Electron affinity
- bromine: 325 kJ/mol
- krypton: no stable anion